DFT results

When Rb2LiTiBr6 (C2/m) is calculated with HSE, the calculated band gap is 2.40 eV.

We ran r²SCAN on TiCoIrGa (F-43m) and found that its calculated band gap is 0.00 eV.

We ran HSE on LaBiO4 (P21/c) and found that its calculated band gap is 2.20 eV.

When ZrHfCrC (P-6m2) is calculated with GGA-PBEsol, the calculated band gap is 0.00 eV.

When NbPd2Al3 (P4/mmm) is calculated with HSE, the calculated band gap is 0.00 eV.

When TlSe-type In0.5Ga0.5Se (+2.4% uniaxial strain along [110]) is calculated with r²SCAN (remark: doubtful: the gap is so narrow that the bands may be crossed or inverted), the calculated band gap is 0.04 eV.

We ran HSE06+D3 on KAlTe2 (I-42d) and found that its calculated band gap is 3.01 eV.

We ran HSE on Hg3S2Se (Cmc21) and found that its calculated band gap is 0.27 eV.

When ScRhCuSi2 (I-4m2) is calculated with revTPSS, the calculated band gap is 0.00 eV.

When MgAl2O4 (R3m) is calculated with HSE, the calculated band gap is 6.66 eV.

We ran HSE on Ho4PtGa12 (Im-3m) (remark: 4f levels left out) and found that its calculated band gap is 0.00 eV.

When TaIrGe (F-43m) is measured, the band gap is 1.64 eV (cubic half-Heusler (LiAlSi-type), ceramic, 300 K, UV-vis diffuse reflectance). We ran GW (G0W0 from PBEsol) on TaIrGe (F-43m) and found that its calculated band gap is 1.27 eV.